LaYZn2In2 (P-3m1); r²SCAN; λ_dip (reflectance) 460 nm; reflectance at the dip 41 %
CaMgSi (P4/nmm); HSE; theoretical minimum direct band gap 0.47 eV; theoretical band gap with SOC 0.45 eV; theoretical smallest same-k valence-to-conduction gap with SOC 0.45 eV [experiment: CaMgSi (Pnma): band gap = 0.26 eV (photoemission)]
Y6Pt2Te3S (C2/m); r²SCAN+rVV10; bulk modulus B_0 71 GPa
In2Al3As4Sb (Imm2); DD-r²SCANH; theoretical direct gap E_g,dir 1.501 eV
Pr5Bi4Te (I4/m); r²SCAN; mean atomic volume 34.8 Å3/atom
AsTeCl (R3m), (01-18) surface; r²SCAN+rVV10; surface energy σ 0.35 J/m2
Pd(110)/1L-PtTe2; r²SCAN+rVV10 with HSE06 band edges (remark: this method failed a lab check: a barrier's change between two contacts, against spectra); electron Schottky barrier 1.037 eV; hole Schottky barrier -0.386 eV
MnIn5I7 (Cm); r²SCAN+U+rVV10; VBM offset between the two spin channels 0.03 eV; opposite-spin conduction band edge above the CBM 0.06 eV
Cs2CuI2Cl4 (I4/mmm); r²SCAN+rVV10; V_zz at the Cs nucleus 2.73 ×10²¹ V/m²; asymmetry parameter η of the Cs EFG tensor 0.00; absolute value of eQV_zz/h at the cesium nucleus 0.226 MHz; highest ν_NQR(Cs) 0.049 MHz; V_zz at the Cu nucleus -1.06 ×10²¹ V/m²; asymmetry parameter η of the Cu EFG tensor 0.00
Ba2TeSe (R-3m), absolute temperature 600 K; r²SCAN+rVV10; upper cut-off frequency enclosing 50% of the integrated spectral thermal conductivity κ(ω) 49 1/cm; upper cut-off frequency enclosing 90% of the integrated spectral thermal conductivity κ(ω) 86 1/cm
Al2BP2As (I-4m2); HSE; theoretical direct gap E_g,dir 1.638 eV
NiAs-type PtBi (11-20), terminated by PtBi over PtBi; r²SCAN; isotropic part of the surface stress tensor (positive for tension) 0.6 N/m
NiInS2 (Cc); r²SCAN; elastic stiffness constant C44 36.7 GPa; elastic stiffness constant C55 29.9 GPa; elastic stiffness constant C66 5.2 GPa; elastic stiffness constant C15 4.3 GPa; elastic stiffness constant C25 2.7 GPa; elastic stiffness constant C35 0.6 GPa
CsPbCl3(110)/HoAuSn(110) interface; r²SCAN+rVV10; separation work 1.04 J/m2; minimum distance across the interface d_min 2.62 Å; interfacial dipole shift 0.29 eV
Co2Ga (I4/mmm); r²SCAN; site-projected magnetic moment of Co 1.74 μ_B; site-projected magnetic moment of Ga -0.04 μ_B
La12ZnSi5 (Immm); r²SCAN; occupation n_5d per La atom 2.2; centre of gravity of the occupied La 5d states with respect to the Fermi energy -1.37 eV; occupation n_4f per La atom 0.1; centre of gravity of the occupied La 4f states with respect to the Fermi energy -1.10 eV; occupation n_3d per Zn atom 9.9; centre of gravity of the occupied Zn 3d states with respect to the Fermi energy -6.68 eV
Na2TlAg3Cl6 (C2/m); r²SCAN+rVV10; mean atomic volume 22.9 Å3/atom
Y6MgZn2 (Immm); r²SCAN; reflectance at a wavelength of 450 nm 52 %; reflectance at a wavelength of 550 nm 50 %; reflectance at a wavelength of 633 nm 60 %; reflectance at a wavelength of 650 nm 61 %
perovskite LuGaO3; r²SCAN; average phonon frequency of the Lu atoms 132 1/cm; average phonon frequency of the Ga atoms 243 1/cm; average phonon frequency of the O atoms 445 1/cm
CsCrP2Se2S5 (C2); r²SCAN+rVV10; density of states effective mass for electrons 8.2 m_0; effective density of states for electrons at T = 300 K 5.9e+20 per cm³; energy of the next same-spin conduction band above the lowest conduction band 0.02 eV; m_h* 6.5 m_0; hole density-of-states effective mass 5.6 m_0; valence-band effective DOS at 300 K 3.4e+20 per cm³
Cu3NbSeS3 (10-11) (R3m), terminated by half a plane of Cu over 2 S, from the bulk band edges; r²SCAN; surface electron affinity 3.01 eV
Ag6Au (R-3m); r²SCAN; CIELAB lightness L* 98; redness (a*) -5; yellowness (b*) 11; CIELAB chroma C* 12
AlO(NO3) (P21/c); r²SCAN+rVV10; calculated density 2.58 g/cm3; formation energy ΔE_cp relative to the most competing phases -1 meV atom⁻¹; cohesive energy per atom 4.85 eV/atom
TaMnFeIr (F-43m); r²SCAN; occupation n_5d per Ir atom 7.9; centre of gravity of the occupied Ir 5d states with respect to the Fermi energy -3.77 eV
La3NiInS7 (P63), absolute temperature 600 K; r²SCAN; lattice thermal conductivity κ_L in the a direction 0.63 W/mK; κ_L,b 0.63 W/mK; κ_L,c 0.96 W/mK
AgBGe4N4 (P-43m); r²SCAN; lowest optical phonon frequency at Γ (imaginary shown as negative) -48.74 1/cm
monoclinic BaBiO3 (C2/m), (001)-plane biaxial strain: -2%; SevenNet-l3i5 (machine-learned potential); mean atomic volume 16.9 Å3/atom [experiment: unstrained BaBiO3 (C2/m): volume = 16.35 Å³/atom (diffraction)]
LaS(100)/AgAlS2(101) interface; r²SCAN+rVV10 (remark: this method failed a lab check: work of separation); separation work 1.19 J/m2
C4H11NO2 (P21/c); HSE; theoretical minimum direct band gap 6.89 eV; theoretical band gap with SOC 6.89 eV
BiO2 (Pmc21); HSE; theoretical E_gap 1.77 eV [experiment: BiO2 (C2/c): optical gap = 2.0 eV (at an unstated temperature)]
Sn(101)/TiSe(10-10) interface, lattice match 2; r²SCAN+rVV10; separation work 0.951 J/m2; minimum distance across the interface d_min 2.75 Å; ΔΦ (Sn relative to TiSe) 0.497 eV
FeCoAl (P63/mmc); EV93; magnetic moment per atom 1.09 μB/atom